Computed values

F6KLiRu (space group P312) | r2SCAN | m* of holes parallel to the (001) plane: 39 m0
ordered ZnSe0.5S0.5 (space group P-4m2) | r2SCAN | one-dimensional rms displacement of Zn atoms at 298 K: 0.108 Å | one-dimensional rms displacement of Se atoms at 298 K: 0.093 Å | one-dimensional rms displacement of S atoms at 298 K: 0.093 Å
CaY5Bi6 (space group C2/m) | r2SCAN+rVV10 | C11: 93.3 GPa | C12: 30.2 GPa | C13: 43.6 GPa | C22: 93.5 GPa | C23: 43.4 GPa | C33: 80.0 GPa
Zr2CuGa2 (space group P4/mbm) | r2SCAN | optical absorption per unit volume of a small spherical particle in water between 400 and 700 nm: 14 μm²/μm³ | optical absorption per unit volume of a small spherical particle in water between 700 and 1350 nm: 4.3 μm²/μm³
rock-salt europium sulfide | r2SCAN+rVV10 | lightness (L*): 44 | color coordinate a*: 1 | CIELAB b*: -2 | colour coordinate C* (CIELAB): 2
In3NAsSb (space group P3m1) | TM (remark: doubtful: it includes the strain energy of another functional's geometry) | formation energy from the elements: 0.19 eV per atom
Ba3In2NpO9 (space group P-3m1) | r2SCAN+U | number of electrons in occupied 6d states per Np atom: 1.8 | centre of gravity of the occupied Np 6d states with respect to the top of the valence band: -3.54 eV | number of electrons in occupied 5f states per Np atom: 3.6 | centre of gravity of the occupied Np 5f states with respect to the top of the valence band: -1.89 eV | number of electrons in occupied 2p states per O atom: 4.9 | centre of gravity of the occupied O 2p states with respect to the top of the valence band: -2.00 eV
Pd4Zn5Zr (space group P4/mmm) | r2SCAN | intraband plasma frequency: 4.93 eV | Fermi velocity v_F (rms): 6.05 ×10⁵ m/s | electrical resistivity times electron MFP: 12.8 ×10⁻¹⁶ Ω m² | smallest intraband plasma frequency: 3.35 eV | maximum plasma frequency: 5.55 eV | electrical resistivity times electron mean free path (ρ·λ) for transport along the best axis: 10.0 ×10⁻¹⁶ Ω m²
C8H24Cl4N2Pb (space group Cmc21) | r2SCAN+rVV10 | computed E_g (direct): 3.59 eV | computed band gap including spin-orbit coupling: 2.59 eV
ordered Sc0.5In0.25Al0.25N (space group C2/m), uniaxial strain ∥ [100]: -0.8% | B1WC | computed min. direct gap: 2.969 eV
Ag3GaSr (space group I4mm) | r2SCAN | ⟨q_Bader⟩(Sr): 1.43 e | ⟨q_Bader⟩(Ag): -0.46 e | ⟨q_Bader⟩(Ga): -0.05 e
zinc metagermanate ilmenite, antisite zinc on the germanium sublattice | r2SCAN with HSE06 band edges | transition level ε(−1/−2) measured from the VBM: 2.25 eV | transition level ε(−1/−2) measured down from the CBM: 2.17 eV
B6Ta5 (001) (space group Cmmm), terminated by Ta3B2 over Ta2B4 and, on the other side, terminated by Ta2B4 over Ta3B2 | r2SCAN | average surface formation energy: 4.06 J/m2 | average of the principal surface stresses (mean of both faces, tension positive): 2.4 N/m
Br8CrLi3Na3 (space group C2/m) | r2SCAN+U+rVV10 shifted to the HSE06 gap | energy at which direct absorption first reaches 1 per micrometre: 2.81 eV | computed E_onset − E_g: 0.14 eV | energy at which direct absorption first reaches 10 per micrometre: 5.95 eV | direct optical absorption coefficient α at λ = 589 nm: 0.00 per μm | ideal solar cell efficiency for a 0.5 μm thick absorber with direct absorption only: 3.8 %
ZnO, Na migration by the interstitial mechanism, wurtzite, charge +1 | RPA+ on r2SCAN's orbitals (remark: this method missed its lab check) | migration barrier in the (0 0 1) plane: 1.08 eV
Ag2BaSSe3Si (space group P1) | r2SCAN+rVV10 and r2SCAN | electron Fröhlich parameter α_e: 0.967 | conduction-band polaron binding energy: 19 meV | polaronic electron mass: 0.28 m0 | hole Fröhlich coupling constant: 1.23 | binding energy of the hole polaron: 24 meV | effective mass of the hole polaron: 0.48 m0
Ag2GeS3 (space group Imm2), electrons | r2SCAN with spin–orbit coupling (remark: The undoped crystal's own electrons and holes change the coefficient by 10 μV/K or more up to 10¹⁸ per cm³ at 300 K, up to 10¹⁹ at 600 K and up to 10¹⁹ at 900 K, and the second set's often at heavier doping and lower temperature too. Those values hang on the gap, and on giving electrons and holes the same relaxation time. r2SCAN usually makes a gap too narrow. HSE06 gives these bands a gap of 0.80 eV) | S at carrier concentration 1e+18 cm⁻³ and T = 900 K: -115 uV/K | S at carrier concentration 1e+19 cm⁻³ and T = 900 K: -140 uV/K | S at carrier concentration 1e+20 cm⁻³ and T = 900 K: -170 uV/K
NbRu2Ti (space group P4/mmm) | r2SCAN | absolute value of eQV_zz/h at the niobium nucleus: 11.4 MHz | highest pure quadrupole resonance frequency of niobium: 1.89 MHz | main component V_zz of the EFG tensor at Ru: 2.50 ×10²¹ V/m² | quadrupole asymmetry parameter for ruthenium: 0.00 | absolute value of eQV_zz/h at the ruthenium nucleus: 27.8 MHz | highest pure quadrupole resonance frequency of ruthenium: 8.34 MHz
Li2Sc2NpS6 (space group C2/m) | r2SCAN | main component V_zz of the EFG tensor at Li: 0.017 ×10²¹ V/m² | quadrupole asymmetry parameter for lithium: 0.05 | absolute value of eQV_zz/h at the lithium nucleus: 0.017 MHz | highest pure quadrupole resonance frequency of lithium: 0.008 MHz | main component V_zz of the EFG tensor at Sc: 0.93 ×10²¹ V/m² | quadrupole asymmetry parameter for scandium: 0.21
ordered Ga0.875Al0.125Te0.375Se0.625 (space group P3m1), biaxial ε_∥ = -1.5%, (0001) plane | r2SCAN+D3(BJ) | mean atomic volume: 26.1 A^3/atom
brownmillerite Co2O5Sr2 (space group Ima2) | HSE06 | spin magnetic moment of Co: 2.92 μ_B | spin magnetic moment of O: 0.29 μ_B [experiment: ordered moment = 3.12 μB (for Co, give or take 0.13, the larger of two, on the octahedral site, at 10 K, by neutron diffraction, on a powder)]
La3Cu7Si4 (space group C2/m) | r2SCAN | number of electrons in occupied 3p states per Si atom: 3.3 | Si 3p-band center vs. E_F (occupied states): -2.79 eV
hafnium (space group Fmm2) | r2SCAN | ⟨q_Bader⟩(Hf): 0.00 e
gadolinium monotelluride (111) (space group Fm-3m), terminated by Gd over Te | r2SCAN+rVV10 | work function Φ: 3.23 eV
As4AuCa2Pd3 (space group P-4m2) | r2SCAN | intraband plasma frequency: 3.89 eV | Fermi velocity v_F (rms): 6.41 ×10⁵ m/s | electrical resistivity times electron MFP: 21.6 ×10⁻¹⁶ Ω m² | smallest intraband plasma frequency: 2.89 eV | maximum plasma frequency: 4.31 eV | electrical resistivity times electron mean free path (ρ·λ) for transport along the best axis: 17.6 ×10⁻¹⁶ Ω m²
In2La9Y (space group P4/mmm) | r2SCAN | nearest-neighbour bond length d(La–In): 3.59 Å | distance between nearest lanthanum atoms: 3.60 Å | nearest-neighbour bond length d(La–Y): 3.64 Å
β-manganese pyrovanadate | r2SCAN+DMFT at 600 K, paramagnetic | largest instantaneous local magnetic moment along one axis from DMFT: 4.80 μ_B | maximum single-axis long-lived local moment of the paramagnetic phase from DMFT: 4.78 μ_B | E_g (DMFT, paramagnetic): 1.9 eV [experiment: band gap = 1.75 eV (beta, monoclinic thortveitite-like, powder, UV-vis diffuse reflectance)]
AuNi2Pt (space group P4/nmm) | r2SCAN | mean atomic volume: 13.6 A^3/atom
Cu3PS4 (space group P-43m) | PBEsol | bulk modulus B_0: 94 GPa
La3AcO4Cl4 (space group Pmm2) | r2SCAN | ΔE(VB1–VB2): 0.00 eV
In3Pt12Sn (space group P4/mmm) | r2SCAN | mean Bader atomic volume of platinum: 17.3 Å3 | mean Bader atomic volume of indium: 12.8 Å3 | mean Bader atomic volume of tin: 13.4 Å3
EuPd3 (space group Pm-3m) | r2SCAN | largest sphere-integrated spin magnetic moment: 6.49 μ_B